First-principles data

Ti2Co12P7 [P-6] by r2SCAN => bulk modulus 232 GPa
La6InSb [P4/mmm] by r2SCAN => interband ε2 (0.5 eV) 65, interband ε2 (0.75 eV) 54, interband ε2 (1 eV) 50, interband ε2 (1.25 eV) 45, interband ε2 (1.5 eV) 30, interband ε2 (2 eV) 17
K2TlAs [Amm2] by r2SCAN => bulk modulus 18 GPa
SrNi2Pt [R-3m] by r2SCAN => elastic constant (C11) 242 GPa, elastic constant (C12) 103 GPa, elastic constant (C13) 21.7 GPa, elastic constant (C33) 128 GPa, elastic constant (C44) 12.0 GPa, elastic constant (C14) 6.0 GPa
TlSbBr4 [C2/c] by r2SCAN+rVV10 shifted to the HSE06 gap => onset of direct absorption at 1 per μm 3.37 eV, theoretical onset above band gap 0.44 eV, onset of direct absorption at 10 per μm 3.60 eV, direct absorption at 589 nm 0.00 per μm, efficiency of an ideal solar cell 0.5 μm thick by direct absorption 1.9 %
amorphous Zr2Al2O7, Al vacancy, mean over sites by HSE06 (remark: this method failed its lab check; a learned potential made the glass) => effective correlation energy U (charge -2) -0.31 eV
NbSeO5 [P1] by r2SCAN+rVV10 => bulk modulus 45 GPa
CsBa2VCl8 [P2/m] by r2SCAN+U+rVV10 => nearest neighbours (V–Cl) 2.37 Å, nearest neighbours (Ba–Cl) 2.93 Å, nearest neighbours (Cs–Cl) 3.63 Å
FePdCu2 [P4mm] by PBEsol+DMFT => largest lasting moment of a d shell in the paramagnet 2.607 μB, largest instantaneous moment of a d shell 2.786 μB
Ti2Ag [I4/mmm] by RPBE => energy of formation -0.06 eV/atom; vs observed: formation enthalpy = -6.901 kJ/mol (powder, direct synthesis calorimetry)
Ti2TaMo [F-43m] by r2SCAN => magnetisation 0.38 T, spin polarisation at Fermi level 30 %
V3W3Ge2 [R32] by r2SCAN => interband ε2 (3 eV) 24, interband ε2 (5 eV) 11
CuCo2(PO4)2 [P-1] by r2SCAN+U => Curie Weiss temperature -29 K
La6RhSb2 [P31m], neutral Sb vacancy, 27-atom cell by HISS => density of states within about 0.4 eV of the Fermi level 0.971 states/eV per atom
CuMgScS3 [P21/m] by HSE06 => theoretical band gap 1.47 eV
Pmna PdP2O6(210) on Fd-3m Ge(100) by r2SCAN+rVV10 with HSE06 band edges => valence offset (film less substrate) -1.81 eV, conduction offset (film less substrate) 1.47 eV